Q: What does PET-OMAD-S (machine-learned potential) give for HfPtSi (Pnma)?
A: The lowest zone-center optical phonon frequency (negative if imaginary) is 79.35 cm⁻¹, the coefficient of linear expansion at 300 K averaged over the three principal axes is 8.618 10⁻⁶/K, the Grüneisen coefficient at a temperature of 300 K is 2.025, the constant-pressure heat capacity (Cp) at 300 K is 69.42 J/(mol K) and the entropy at 298.15 K is 96.57 J/(mol K).

Task: estimate the PBEsol result for L12 NbRh₃.
Answer: lowest zone-center optical phonon frequency (negative if imaginary) 156.7 cm⁻¹, coefficient of linear expansion at 300 K averaged over the three principal axes 7.340 10⁻⁶/K, Grüneisen coefficient at a temperature of 300 K 2.245, constant-pressure heat capacity (Cp) at 300 K 96.68 J/(mol K) and entropy at 298.15 K 121.84 J/(mol K)

Q: What does PBEsol give for cubic Li3Bi (Fm-3m)?
A: The lowest zone-center optical phonon frequency (negative if imaginary) is 167.9 cm⁻¹, the coefficient of linear expansion at 300 K averaged over the three principal axes is 32.87 10⁻⁶/K, the Grüneisen coefficient at a temperature of 300 K is 1.474, the constant-pressure heat capacity (Cp) at 300 K is 92.96 J/(mol K) and the entropy at 298.15 K is 119.80 J/(mol K).

Q: What does PET-OMAD-S (machine-learned potential) give for half-Heusler GeInLi?
A: The lowest zone-center optical phonon frequency (negative if imaginary) is 181.5 cm⁻¹, the coefficient of linear expansion at 300 K averaged over the three principal axes is 20.10 10⁻⁶/K, the Grüneisen coefficient at a temperature of 300 K is 1.478, the constant-pressure heat capacity (Cp) at 300 K is 71.88 J/(mol K) and the entropy at 298.15 K is 101.70 J/(mol K).

Task: estimate the PBEsol result for Mo₃Ta (Cmmm).
Answer: lowest zone-center optical phonon frequency (negative if imaginary) 97.23 cm⁻¹, coefficient of linear expansion at 300 K averaged over the three principal axes 5.046 10⁻⁶/K, Grüneisen coefficient at a temperature of 300 K 1.611, constant-pressure heat capacity (Cp) at 300 K 95.24 J/(mol K) and entropy at 298.15 K 119.72 J/(mol K)

Task: estimate the PBEsol result for AuAgIn (F-43m).
Answer: lowest zone-center optical phonon frequency (negative if imaginary) 110.6 cm⁻¹, coefficient of linear expansion at 300 K averaged over the three principal axes 12.86 10⁻⁶/K, Grüneisen coefficient at a temperature of 300 K 1.799, constant-pressure heat capacity (Cp) at 300 K 75.60 J/(mol K) and entropy at 298.15 K 146.34 J/(mol K)

Q: What does PBEsol give for CN₂NbTi₂ (I4mm)?
A: The lowest zone-center optical phonon frequency (negative if imaginary) is 186.9 cm⁻¹, the coefficient of linear expansion at 300 K averaged over the three principal axes is 6.069 10⁻⁶/K, the Grüneisen coefficient at a temperature of 300 K is 1.745, the constant-pressure heat capacity (Cp) at 300 K is 112.26 J/(mol K) and the entropy at 298.15 K is 98.64 J/(mol K).

Task: estimate the PBEsol result for GeSi₅ (I4̄m2).
Answer: lowest zone-center optical phonon frequency (negative if imaginary) 108.3 cm⁻¹, coefficient of linear expansion at 300 K averaged over the three principal axes 2.887 10⁻⁶/K, Grüneisen coefficient at a temperature of 300 K 0.466, constant-pressure heat capacity (Cp) at 300 K 123.24 J/(mol K) and entropy at 298.15 K 129.72 J/(mol K)

When Sn (I41/amd) is measured, the Grüneisen parameter is 2.03 (at normal volume (V/V0 = 1)) and the standard entropy is 51.55 J/(mol K) (298 K). When Sn (white, I41/amd) is measured, the heat capacity is 27.3 J/(mol K) (298 K). When Sn (β (tetragonal), I41/amd) is measured, the linear thermal expansion coefficient is 23 10⁻⁶/K.
Task: estimate the PBEsol result for Sn (P63/mmc).
Answer: lowest zone-center optical phonon frequency (negative if imaginary) 27.37 cm⁻¹, coefficient of linear expansion at 300 K averaged over the three principal axes 5.603 10⁻⁶/K, Grüneisen coefficient at a temperature of 300 K 0.617, constant-pressure heat capacity (Cp) at 300 K 24.27 J/(mol K) and entropy at 298.15 K 43.76 J/(mol K)

In experiments on BaF2 (Fm-3m), the Grüneisen parameter is 1.57 (CaF2 structure, thermodynamic), the heat capacity is 71.21 J/(mol K) (fluorite, 298 K) and the standard entropy is 23.03 cal/(mol K) (298 K).
Q: What does PBEsol give for frankdicksonite (BaF₂)?
A: The lowest zone-center optical phonon frequency (negative if imaginary) is 182.0 cm⁻¹, the coefficient of linear expansion at 300 K averaged over the three principal axes is 18.14 10⁻⁶/K, the Grüneisen coefficient at a temperature of 300 K is 1.698, the constant-pressure heat capacity (Cp) at 300 K is 71.67 J/(mol K) and the entropy at 298.15 K is 95.46 J/(mol K).

Task: estimate the PET-OMAD-S (machine-learned potential) result for ordered Ta₀.₅Nb₀.₅W (Pmmm).
Answer: lowest zone-center optical phonon frequency (negative if imaginary) 128.8 cm⁻¹, coefficient of linear expansion at 300 K averaged over the three principal axes 6.139 10⁻⁶/K, Grüneisen coefficient at a temperature of 300 K 1.726, constant-pressure heat capacity (Cp) at 300 K 48.08 J/(mol K) and entropy at 298.15 K 69.72 J/(mol K)

Task: estimate the PBEsol result for PbSr₂ (Pnma).
Answer: lowest zone-center optical phonon frequency (negative if imaginary) 39.84 cm⁻¹, coefficient of linear expansion at 300 K averaged over the three principal axes 16.77 10⁻⁶/K, Grüneisen coefficient at a temperature of 300 K 1.034, constant-pressure heat capacity (Cp) at 300 K 74.94 J/(mol K) and entropy at 298.15 K 152.55 J/(mol K)

Task: estimate the PET-OMAD-S (machine-learned potential) result for AlIn₂P₃ (Imm2).
Answer: lowest zone-center optical phonon frequency (negative if imaginary) 64.99 cm⁻¹, coefficient of linear expansion at 300 K averaged over the three principal axes 4.129 10⁻⁶/K, Grüneisen coefficient at a temperature of 300 K 0.563, constant-pressure heat capacity (Cp) at 300 K 132.48 J/(mol K) and entropy at 298.15 K 174.06 J/(mol K)

Q: What does PET-OMAD-S (machine-learned potential) give for AuInLi₂ (F4̄3m)?
A: The lowest zone-center optical phonon frequency (negative if imaginary) is 118.3 cm⁻¹, the coefficient of linear expansion at 300 K averaged over the three principal axes is 20.75 10⁻⁶/K, the Grüneisen coefficient at a temperature of 300 K is 1.669, the constant-pressure heat capacity (Cp) at 300 K is 93.76 J/(mol K) and the entropy at 298.15 K is 136.96 J/(mol K).

Task: estimate the PBEsol result for ordered InP₀.₅As₀.₅ (P3m1).
Answer: lowest zone-center optical phonon frequency (negative if imaginary) 45.07 cm⁻¹, coefficient of linear expansion at 300 K averaged over the three principal axes 4.506 10⁻⁶/K, in-plane (⊥ c) coefficient of linear thermal expansion at 300 K 4.321 10⁻⁶/K, αc at 300 K 4.877 10⁻⁶/K, Grüneisen coefficient at a temperature of 300 K 0.567 and constant-pressure heat capacity (Cp) at 300 K 46.58 J/(mol K)

Q: What does PBEsol give for Li3Sb (Fm-3m)?
A: The lowest zone-center optical phonon frequency (negative if imaginary) is 179.7 cm⁻¹, the coefficient of linear expansion at 300 K averaged over the three principal axes is 31.67 10⁻⁶/K, the Grüneisen coefficient at a temperature of 300 K is 1.523, the constant-pressure heat capacity (Cp) at 300 K is 91.44 J/(mol K) and the entropy at 298.15 K is 107.76 J/(mol K).

Experiment gives SiO2 (P41212) a linear thermal expansion coefficient of 12.5 10⁻⁶/K (α-cristobalite, 293 to 373 K), a heat capacity of 10.56 cal/(mol K) (cristobalite (low-temperature form), 298 K) and a standard entropy of 43.4 J/(mol K) (α-cristobalite, 298 K). Experiment gives SiO2 (quartz, P3121) a Grüneisen parameter of 0.68.
Task: estimate the PBEsol result for alpha-cristobalite SiO2 (P41212).
Answer: lowest zone-center optical phonon frequency (negative if imaginary) 45.13 cm⁻¹, coefficient of linear expansion at 300 K averaged over the three principal axes 28.28 10⁻⁶/K, in-plane (⊥ c) coefficient of linear thermal expansion at 300 K 21.59 10⁻⁶/K, Grüneisen coefficient at a temperature of 300 K 0.628, constant-pressure heat capacity (Cp) at 300 K 46.11 J/(mol K) and entropy at 298.15 K 47.31 J/(mol K)

Task: estimate the PBEsol result for Heusler AlPd₂Sc.
Answer: lowest zone-center optical phonon frequency (negative if imaginary) 101.0 cm⁻¹, coefficient of linear expansion at 300 K averaged over the three principal axes 13.18 10⁻⁶/K, Grüneisen coefficient at a temperature of 300 K 2.286, constant-pressure heat capacity (Cp) at 300 K 97.72 J/(mol K) and entropy at 298.15 K 140.12 J/(mol K)

Task: estimate the PET-OMAD-S (machine-learned potential) result for LuAsO4 (I41/amd).
Answer: lowest zone-center optical phonon frequency (negative if imaginary) 96.24 cm⁻¹, coefficient of linear expansion at 300 K averaged over the three principal axes -1.227 10⁻⁶/K, Grüneisen coefficient at a temperature of 300 K -0.174, constant-pressure heat capacity (Cp) at 300 K 114.90 J/(mol K) and entropy at 298.15 K 133.26 J/(mol K)

Q: What does PBEsol give for Al₂CuIr (P4/mmm)?
A: The lowest zone-center optical phonon frequency (negative if imaginary) is 122.8 cm⁻¹, the coefficient of linear expansion at 300 K averaged over the three principal axes is 11.78 10⁻⁶/K, the Grüneisen coefficient at a temperature of 300 K is 2.218, the constant-pressure heat capacity (Cp) at 300 K is 93.20 J/(mol K) and the entropy at 298.15 K is 116.80 J/(mol K).

Measurements on AlHO2 (Pnma) find a linear thermal expansion coefficient of 8.28 10⁻⁶/K (along a, 300 K, XRD by Sugiura et al.) and a heat capacity of 53.08 J/(mol K) (298.15 K, evaluated fit to calorimetry of King and Weller). Measurements on AlHO2 (diaspore, Pnma) find a standard entropy of 8.43 cal/(mol K) (298.15 K).
Q: What does PET-OMAD-S (machine-learned potential) give for delta-AlHO₂ (Pmn2₁)?
A: The lowest zone-center optical phonon frequency (negative if imaginary) is 275.7 cm⁻¹, the coefficient of linear expansion at 300 K averaged over the three principal axes is 7.341 10⁻⁶/K, the Grüneisen coefficient at a temperature of 300 K is 1.263, the constant-pressure heat capacity (Cp) at 300 K is 51.84 J/(mol K) and the entropy at 298.15 K is 33.132 J/(mol K).

In the lab, NiSb (P63/mmc) shows a heat capacity of 49.7 J/(mol K) (B8, 298 K).
Q: What does PET-OMAD-S (machine-learned potential) give for breithauptite (NiSb) (P63/mmc)?
A: The lowest zone-center optical phonon frequency (negative if imaginary) is 141.3 cm⁻¹, the coefficient of linear expansion at 300 K averaged over the three principal axes is 16.09 10⁻⁶/K, the in-plane (⊥ c) coefficient of linear thermal expansion at 300 K is 14.54 10⁻⁶/K, the αc at 300 K is 19.20 10⁻⁶/K, the Grüneisen coefficient at a temperature of 300 K is 2.346 and the constant-pressure heat capacity (Cp) at 300 K is 49.14 J/(mol K).

Q: What does PBEsol give for Cu3TaTe4 (P-43m)?
A: The lowest zone-center optical phonon frequency (negative if imaginary) is 64.41 cm⁻¹, the coefficient of linear expansion at 300 K averaged over the three principal axes is 12.47 10⁻⁶/K, the Grüneisen coefficient at a temperature of 300 K is 0.852, the constant-pressure heat capacity (Cp) at 300 K is 193.68 J/(mol K) and the entropy at 298.15 K is 319.20 J/(mol K).

Q: What does PET-OMAD-S (machine-learned potential) give for RuSiV (F4̄3m)?
A: The lowest zone-center optical phonon frequency (negative if imaginary) is 233.7 cm⁻¹, the coefficient of linear expansion at 300 K averaged over the three principal axes is 8.210 10⁻⁶/K, the Grüneisen coefficient at a temperature of 300 K is 1.995, the constant-pressure heat capacity (Cp) at 300 K is 68.76 J/(mol K) and the entropy at 298.15 K is 82.53 J/(mol K).

Q: What does PBEsol give for Mo₂NbW (Fm3̄m)?
A: The lowest zone-center optical phonon frequency (negative if imaginary) is 188.2 cm⁻¹, the coefficient of linear expansion at 300 K averaged over the three principal axes is 4.776 10⁻⁶/K, the Grüneisen coefficient at a temperature of 300 K is 1.572, the constant-pressure heat capacity (Cp) at 300 K is 94.52 J/(mol K) and the entropy at 298.15 K is 116.00 J/(mol K).

Q: What does PBEsol give for ordered GaAs₀.₇₅Sb₀.₂₅ (I4̄2m)?
A: The lowest zone-center optical phonon frequency (negative if imaginary) is 65.91 cm⁻¹, the coefficient of linear expansion at 300 K averaged over the three principal axes is 5.926 10⁻⁶/K, the Grüneisen coefficient at a temperature of 300 K is 0.705, the constant-pressure heat capacity (Cp) at 300 K is 47.00 J/(mol K) and the entropy at 298.15 K is 69.54 J/(mol K).

Measurements on CCaN2 (R-3m) find a heat capacity of 83.24 J/(mol K) (298.15 K).
Q: What does PBEsol give for CCaN₂ (R3̄m)?
A: The lowest zone-center optical phonon frequency (negative if imaginary) is 249.3 cm⁻¹, the coefficient of linear expansion at 300 K averaged over the three principal axes is 9.143 10⁻⁶/K, the in-plane (⊥ c) coefficient of linear thermal expansion at 300 K is 13.48 10⁻⁶/K, the αc at 300 K is 0.467 10⁻⁶/K, the Grüneisen coefficient at a temperature of 300 K is 0.959 and the constant-pressure heat capacity (Cp) at 300 K is 68.92 J/(mol K).

When Be (P63/mmc) is measured, the linear thermal expansion coefficient is 12 10⁻⁶/K (at STP), the linear thermal expansion coefficient is 12 10⁻⁶/K (α, hcp, in the basal plane, 293 K), the linear thermal expansion coefficient is 11 10⁻⁶/K (along c, 291 to 593 K, X-ray diffraction), the Grüneisen parameter is 1.2 and the heat capacity is 16.4 J/(mol K) (α).
Task: estimate the PET-OMAD-S (machine-learned potential) result for Be (P6₃/mmc).
Answer: lowest zone-center optical phonon frequency (negative if imaginary) 466.2 cm⁻¹, coefficient of linear expansion at 300 K averaged over the three principal axes 12.77 10⁻⁶/K, in-plane (⊥ c) coefficient of linear thermal expansion at 300 K 13.84 10⁻⁶/K, αc at 300 K 10.61 10⁻⁶/K, Grüneisen coefficient at a temperature of 300 K 1.374 and constant-pressure heat capacity (Cp) at 300 K 15.92 J/(mol K)

Experimentally, B2Hf (P6/mmm) has a linear thermal expansion coefficient of 6.3 10⁻⁶/K (300 to 1300 K), a linear thermal expansion coefficient of 6.39 10⁻⁶/K (polycrystal, in the basal plane, 298 to 1023 K, high-temperature X-ray diffraction), a linear thermal expansion coefficient of 6 10⁻⁶/K (along c, 300 K, high-temperature X-ray powder diffraction) and a heat capacity of 11.89 cal/(mol K) (293 K).
Task: estimate the PBEsol result for AlB2-type B₂Hf.
Answer: lowest zone-center optical phonon frequency (negative if imaginary) 452.0 cm⁻¹, coefficient of linear expansion at 300 K averaged over the three principal axes 4.696 10⁻⁶/K, in-plane (⊥ c) coefficient of linear thermal expansion at 300 K 3.965 10⁻⁶/K, αc at 300 K 6.158 10⁻⁶/K, Grüneisen coefficient at a temperature of 300 K 1.368 and constant-pressure heat capacity (Cp) at 300 K 48.30 J/(mol K)

Task: estimate the PET-OMAD-S (machine-learned potential) result for CdPb₃Te₄ (R3̄m).
Answer: lowest zone-center optical phonon frequency (negative if imaginary) 38.22 cm⁻¹, coefficient of linear expansion at 300 K averaged over the three principal axes 22.30 10⁻⁶/K, Grüneisen coefficient at a temperature of 300 K 2.191, constant-pressure heat capacity (Cp) at 300 K 206.08 J/(mol K) and entropy at 298.15 K 434.64 J/(mol K)

When Cl2Sr (Fm-3m) is measured, the linear thermal expansion coefficient is 20.8 10⁻⁶/K (273 K, constant term of fitted polynomial, slightly extrapolated to 0 °C, X-ray diffraction), the heat capacity is 75.6 J/(mol K) (298.15 K, evaluated compilation) and the standard entropy is 114.85 J/(mol K) (α, 298 K).
Task: estimate the LDA result for fluorite-type Cl₂Sr (Fm3̄m).
Answer: lowest zone-center optical phonon frequency (negative if imaginary) 155.7 cm⁻¹, coefficient of linear expansion at 300 K averaged over the three principal axes 19.70 10⁻⁶/K, Grüneisen coefficient at a temperature of 300 K 1.730, constant-pressure heat capacity (Cp) at 300 K 73.80 J/(mol K) and entropy at 298.15 K 109.32 J/(mol K)

Q: What does PBEsol give for CdHf₂ (I4/mmm)?
A: The lowest zone-center optical phonon frequency (negative if imaginary) is 88.78 cm⁻¹, the coefficient of linear expansion at 300 K averaged over the three principal axes is 9.310 10⁻⁶/K, the in-plane (⊥ c) coefficient of linear thermal expansion at 300 K is 12.31 10⁻⁶/K, the αc at 300 K is 3.303 10⁻⁶/K, the Grüneisen coefficient at a temperature of 300 K is 1.404 and the constant-pressure heat capacity (Cp) at 300 K is 75.33 J/(mol K).